Compound & Space group & Case & Theory & Remark & Result & observed \\
\hline
W2CoIr9 & P4/mmm & - & r2SCAN meta-GGA & - & net magnetization 0.00 μ_B/atom & - \\
YZn₂Ga & - & (101̄0) slab, thickness ≈ 7 Å, indices referred to the ordered cell, La substituted for the outermost Y & DFT (PBEsol) & - & work function 2.85 eV & - \\
TaV₂Mo₃ & P4/mmm, No. 123 & - & r2SCAN meta-GGA & - & Fermi-level density of states g(E_F) in the presence of SOC 0.65 per eV per atom & - \\
FeIrAl₂ & P4/mmm, No. 123 & - & r2SCAN meta-GGA & - & color coordinate L* 74; color coordinate a* 3; CIELAB b* (+ yellow, − blue) 6; CIE 1976 a,b chroma 7 & - \\
MgNiMn3O8 & Pmn21 & temperature: 300 & Boltzmann equation in the hybrid HSE06 & without scattering by spins & average lattice thermal conductivity at 300 K from the Boltzmann transport equation (HSE06) 15.97 W/m-K; κ_L along the lowest-κ_L direction (HSE06, 300 K) 9.26 W/m-K; HSE06 anisotropy ratio (max/min) of the lattice thermal conductivity at 300 K 2.16 & - \\
Sc₃Pt₃CuGe₂ & P6̄2m, No. 189 & - & r2SCAN meta-GGA & - & shear modulus μ 69.2 GPa; Young's modulus 181 GPa; Poisson's ratio 0.31; mass density 10.3 g/cc; K 154 GPa; Ranganathan–Ostoja-Starzewski anisotropy index 0.04 & - \\
K2Ba3Nb2Re2O13 & Cmcm & - & HSE06 hybrid DFT & - & theoretical E_gap 0.00 eV & - \\
Al₅P₂AsSb₂ & I4̄m2, No. 119 & - & r2SCAN meta-GGA & - & frequency of the lowest Γ-point optical mode (negative values denote imaginary frequencies) 59.97 cm-1 & - \\
Sr₃CaPtO₆ & R3̄c, No. 167 & - & r2SCAN meta-GGA & - & effective mass of electrons 4.30 m0 & - \\
SrAl2O4 & P21 & - & r2SCAN meta-GGA & signs depend on the cell's orientation & electro-optic coefficient r41 0.11 pm/V; electro-optic coefficient r63 -0.03 pm/V & - \\
K₂PoCl₈ & C2/m, No. 12 & - & r²SCAN shifted to the HSE06 gap + spin-orbit coupling & - & photon energy at which the direct absorption coefficient reaches 1 μm⁻¹ 3.54 eV; theoretical offset of the absorption onset above the band gap 0.03 eV; photon energy at which the direct absorption coefficient reaches 10 μm⁻¹ 3.54 eV; direct absorption coefficient at 589 nm 0.00 per μm; ideal solar conversion efficiency of a 0.5 micron thick PV cell without phonon-assisted absorption 1.1 % & - \\
α-AgGaO₂ & R3̄m, No. 166 & - & B3LYP & - & C33 409 GPa; C44 18.9 GPa; C66 71.8 GPa & - \\
LaSc₂Ag₂Sn₂ & R3̄m, No. 166 & - & r2SCAN meta-GGA & - & occupation n_4d per Ag atom 9.7; occupied Ag 4d band center relative to the Fermi level -5.83 eV; occupation n_5s per Sn atom 1.4; occupied Sn 5s band center relative to the Fermi level -7.89 eV; occupation n_5p per Sn atom 3.3; occupied Sn 5p band center relative to the Fermi level -2.53 eV & - \\
perovskite BaSnO₃ & - & electron transport & r²SCAN + spin-orbit coupling & - & highest power factor normalised by the relaxation time at 300 K 1.8 ×10¹⁰ W/(m K² s); highest power factor normalised by the relaxation time at 600 K 5.0 ×10¹⁰ W/(m K² s); highest power factor normalised by the relaxation time at 900 K 9.1 ×10¹⁰ W/(m K² s) & - \\
BaCdO₂ & P4/nmm, No. 129 & lattice parameters set to BaZnO₂ values & DFT (PBEsol) & - & strong-absorption onset (α = 10 μm⁻¹) 3.362 eV; reflectivity at 589 nm 16.76 %; refractive index at 589 nm 2.386; extinction coefficient k at 589 nm 0.000; refractive index at 193 nm 2.636; extinction coefficient k at 193 nm 1.109 & - \\
VRuIr₆ & P4/mmm, No. 123 & - & r2SCAN meta-GGA & - & first-neighbor distance r(Ir–Ir) 2.69 Å; NN Ru–Ir separation 2.70 Å; NN V–Ir separation 2.70 Å & - \\
SrCu & Pnma & - & r2SCAN meta-GGA & - & EFG tensor eigenvalue V_zz for Sr -4.81 ×10²¹ V/m²; Sr quadrupolar asymmetry parameter η_Q 0.71; abs(C_Q) for Sr 35.5 MHz; highest pure quadrupole resonance frequency of strontium 5.67 MHz; EFG tensor eigenvalue V_zz for Cu 3.40 ×10²¹ V/m²; Cu quadrupolar asymmetry parameter η_Q 0.93 & - \\
RuBi₆O₁₂ & R3̄, No. 148 & - & HSE06 hybrid DFT & - & largest single-site spin moment (m_max) 1.710 μ_B & - \\
Ag₅Li₃ & P4/mmm, No. 123 & (110) biaxial strain, ε = +1% & r2SCAN meta-GGA & - & volume 17.7 Å³ per atom & - \\
AgHfGe₂O₇ & C2, No. 5 & - & r2SCAN meta-GGA & - & highest spin moment in any atom-centred sphere 0.47 μ_B & - \\
Ag3AsSe4 & I-42m & - & r²SCAN + spin-orbit coupling & The undoped crystal's own electrons and holes change the coefficient by 10 μV/K or more up to 10¹⁹ per cm³ at 300 K, up to 10²⁰ at 600 K and up to 10²⁰ at 900 K, and the second set's often at heavier doping and lower temperature too. Those values, of which some even have their sign reversed, hang on the gap, and on giving electrons and holes the same relaxation time. r2SCAN usually makes a gap too narrow. HSE06 gives these bands a gap of 0.56 eV & σ/τ (undoped, 300 K) 0.45 ×10¹⁸ per Ω m s; σ/τ (undoped, 600 K) 1.4 ×10¹⁸ per Ω m s; σ/τ (undoped, 900 K) 3.2 ×10¹⁸ per Ω m s & - \\
GaS & P6̄m2, No. 187 & - & r²SCAN and r²SCAN+rVV10 & - & largest linear electro-optic coefficient 1.88 pm/V; largest EO figure of merit n³r 30.5 pm/V; maximum electro-optic figure of merit n³r/ε (ε along the field) 3.23 pm/V & - \\
Na₃MnTi₂Se₆ & P1̄, No. 2 & - & r2SCAN meta-GGA & - & average net Bader charge per Na atom 0.85 e; average net Bader charge per Mn atom 1.20 e; average net Bader charge per Ti atom 1.71 e; average net Bader charge per Se atom -1.20 e & - \\
SrDy₂O₄ & Pnma, No. 62 & - & r2SCAN meta-GGA & - & bulk elastic modulus 122 GPa & - \\
KGaSe2 & C2/c & - & r²SCAN+rVV10 & - & first-order pressure coefficient of the electronic gap 116 meV/GPa; theoretical V(dE_g/dV) -3.50 eV; theoretical derivative of the smallest direct gap with respect to ln V -3.50 eV; K 30.2 GPa & - \\
LaPt₄Ge₁₂ & Im3̄, No. 204 & - & r2SCAN meta-GGA & - & La 5d partial density of states at the Fermi level per eV per La atom 0.47; La 4f partial density of states at the Fermi level per eV per La atom 0.25; Pt 5d partial density of states at the Fermi level per eV per Pt atom 0.17; Ge 4s partial density of states at the Fermi level per eV per Ge atom 0.043; Ge 4p partial density of states at the Fermi level per eV per Ge atom 0.64 & - \\
SrMgAu₄Sn₂ & R3̄m, No. 166 & - & r2SCAN meta-GGA & - & Sr 4d partial density of states at the Fermi level per eV per Sr atom 0.41; Au 5d partial density of states at the Fermi level per eV per Au atom 0.068; Sn 5s partial density of states at the Fermi level per eV per Sn atom 0.059; Sn 5p partial density of states at the Fermi level per eV per Sn atom 0.48 & - \\
Rb₂LiNiCl₆ & P3̄m1, No. 164 & - & r²SCAN+U+rVV10 & - & interband contribution to ε_2 at 0.5 eV 3.9; interband contribution to ε_2 at 0.75 eV 6.2; interband contribution to ε_2 at 1 eV 1.5; interband contribution to ε_2 at 1.25 eV 0.47; interband contribution to ε_2 at 1.5 eV 0.23; interband contribution to ε_2 at 2 eV 0.32 & - \\
hP12-WB₂ & P6₃/mmc, No. 194 & - & DFT (PBE) & - & bulk elastic modulus 322 GPa & bulk modulus = 349 GPa (powder, ultrasonic) \\
Gd₃Sb₅O₁₂ & I4̄3m, No. 217 & - & r2SCAN meta-GGA & - & Curie-Weiss temperature θ_CW -4.3 K & - \\
P₂O₅ & P4₁2₁2, No. 92 & - & r²SCAN shifted to the HSE06 gap & - & photon energy at which the direct absorption coefficient reaches 1 μm⁻¹ 7.58 eV; theoretical offset of the absorption onset above the band gap 1.26 eV; photon energy at which the direct absorption coefficient reaches 10 μm⁻¹ 8.42 eV; direct absorption coefficient at 589 nm 0.00 per μm; ideal solar conversion efficiency of a 0.5 micron thick PV cell without phonon-assisted absorption 0.0 % & - \\
Cu₂AgSnP₇ & P2₁, No. 4 & - & HSE06 hybrid DFT & - & theoretical E_g^dir 1.21 eV; mass density 4.63 g/cc; formation energy ΔE_cp relative to the most competing phases 19 meV/atom & - \\